DFT results

Within PBE+D3(BJ), a sheet of HfSnS2Se2 (Pm) (1 layer) is found to have a cleavage energy E$_{cl}$ of 0.35 J m-2.

Experimentally, LuTaO4 (P2/c) has a volume of 11.92 Å³/atom (diffraction). Within r2SCAN+rVV10, M-type lutetium tantalate is found to have a mean atomic volume of 11.7 Å3/atom.

Experimentally, unstrained CsCl (Pm-3m) has a static permittivity of 7.2. Within DFT-PBEsol, rocksalt cesium chloride (under uniaxial strain of -0.5% in the [111] direction) is found to have a total (electronic + ionic) dielectric constant of 6.0.

Experimentally, bulk C (diamond II, Fd-3m) has a band gap of 5.47 eV. A (110) slab of diamond (carbon) (12.6-Å-thick slab passivated with hydrogen) was studied in PBE0@PBE, where its calculated energy gap equals 3.40 eV.

Experimentally, Na6Be2O5 (tetragonal) has a density of 2.38 g/cm³. Within DFT-PBE, Na$_{6}$Be$_{2}$O$_{5}$ (P-1, no. 2) is found to have a theoretical density of 2.35 g cm⁻³, an E$_{hull}$ (compound itself excluded from the hull) of -6 meV per atom and an energy of cohesion of 4.01 eV atom⁻¹.

Se$_\text{S}^{0}$ in ordered PbS$_{0.5}$Se$_{0.5}$ (P3m1, no. 156) (36-atom simulation cell, with respect to the elemental phases) was studied in AM05 (remark: doubtful: it includes the strain energy of another functional's geometry), where its defect formation energy equals -0.14 eV.

AgCrTiS$_{4}$ (I2$_{1}$2$_{1}$2$_{1}$, no. 24) was studied in DFT (r2SCAN), where its formation energy per atom equals -1.06 eV atom⁻¹.

Ba$_{2}$CdTeO$_{6}$ (R-3, no. 148) was studied in DFT-PBE, where its theoretical density equals 6.68 g cm⁻³, its E$_{hull}$ (compound itself excluded from the hull) equals -51 meV per atom and its energy of cohesion equals 4.47 eV atom⁻¹.